Laboratory data

MgCuP (Pnma, Z = 4, powder XRD) by measurement -> cell volume 180 Å³, or 15.00 Å³ per atom
SrAlGe (P-6m2, 3 atoms per cell, experimental lattice constant quoted from Evans et al.) by measurement -> cell volume 76.06 Å³, or 25.35 Å³ per atom
SrNd2Al2O7 (alloy, I4/mmm, 24 atoms per cell, X-ray Rietveld refinement) by measurement -> cell volume 276.5 Å³, or 11.52 Å³ per atom
MgGeH12O6F6 (P21/c, 52 atoms per cell, diffraction) by measurement -> cell volume 528.6 Å³, or 10.17 Å³ per atom
Cr2S3 (R-3, hexagonal axes, 30 atoms per cell) by measurement -> cell volume 509.4 Å³, or 16.98 Å³ per atom
ZrIn2 (I41/amd, Z = 8, powder X-ray diffraction) by measurement -> cell volume 523 Å³, or 21.79 Å³ per atom
ErMgNi4 (F-43m, 24 atoms per cell, powder X-ray diffraction) by measurement -> cell volume 337.6 Å³, or 14.07 Å³ per atom
Ba3N (P63/mcm, 8 atoms per cell, experimental cell) by measurement -> cell volume 356.5 Å³, or 44.57 Å³ per atom
Sr2CrO4 (Pna21, 56 atoms per cell, diffraction) by measurement -> cell volume 829.1 Å³, or 14.80 Å³ per atom
CoO (wurtzite, P63mc, 4 atoms per cell) by measurement -> cell volume 47.59 Å³, or 11.90 Å³ per atom
Na2PtO2 (Immm, Z = 2, diffraction) by measurement -> cell volume 137.1 Å³, or 13.71 Å³ per atom
TaNi3 (Pmmn, Z = 2, diffraction) by measurement -> cell volume 98.72 Å³, or 12.34 Å³ per atom
Bi4Au2O9 (Pbca, Z = 8, diffraction) by measurement -> cell volume 1807 Å³, or 15.05 Å³ per atom
VAl3 (TiAl3 type (D0_22), I4/mmm, Z = 4, face-centred tetragonal cell) by measurement -> cell volume 237.8 Å³, or 14.86 Å³ per atom
CeCdAsO (P4/nmm, 8 atoms per cell, diffraction) by measurement -> cell volume 160.4 Å³, or 20.05 Å³ per atom
Al2Ca (C15, Fd-3m, Z = 8) by measurement -> cell volume 512 Å³, or 21.33 Å³ per atom
La3AlN (cubic, Pm-3m, 5 atoms per cell, nitrogen-deficient) by measurement -> cell volume 130.3 Å³, or 26.06 Å³ per atom
Li2GePbS4 (I-42m, Z = 2) by measurement -> cell volume 330.1 Å³, or 20.63 Å³ per atom
Cu2O (Pn-3m, 6 atoms per cell) by measurement -> cell volume 77.85 Å³, or 12.98 Å³ per atom
Gd2In (P63/mmc, Z = 2, powder) by measurement -> cell volume 171.4 Å³, or 28.57 Å³ per atom
Cs4K2CuSi2O8 (P42/mnm, 34 atoms per cell, diffraction) by measurement -> cell volume 659.9 Å³, or 19.41 Å³ per atom
Na3Sb (Na3As type, P63/mmc, 8 atoms per cell) by measurement -> cell volume 235.8 Å³, or 29.48 Å³ per atom
Pr (fcc, Fm-3m, 4 atoms per cell, 298 K) by measurement -> cell volume 136.6 Å³, or 34.15 Å³ per atom
In3Te4 (hR7, R-3m, hexagonal axes, 21 atoms per cell) by measurement -> cell volume 645.8 Å³, or 30.75 Å³ per atom
K2GeI6O18 (R-3, hexagonal axes, Z = 3, diffraction) by measurement -> cell volume 1224 Å³, or 15.11 Å³ per atom
SrMgP2O7 (P21/c, 44 atoms per cell, 293 K, diffraction) by measurement -> cell volume 559.5 Å³, or 12.72 Å³ per atom
CrBr3 (BiI3 type, rhombohedral, R-3, 24 atoms per cell, hexagonal axes) by measurement -> cell volume 617.7 Å³, or 25.74 Å³ per atom
LiAuF6 (R-3, hexagonal axes, 24 atoms per cell) by measurement -> cell volume 296.1 Å³, or 12.34 Å³ per atom
Pd5InAs (P4/mmm, 7 atoms per cell, powder XRD) by measurement -> cell volume 110.9 Å³, or 15.85 Å³ per atom
Ba3CrN3 (P63/m, 14 atoms per cell, single crystal, single-crystal X-ray diffraction) by measurement -> cell volume 320.2 Å³, or 22.87 Å³ per atom
BaTiO3 (P4mm, Z = 1, 295 K, powder XRD) by measurement -> cell volume 64.51 Å³, or 12.90 Å³ per atom
Ba3SnO (Pm-3m, Z = 1, diffraction) by measurement -> cell volume 161.7 Å³, or 32.34 Å³ per atom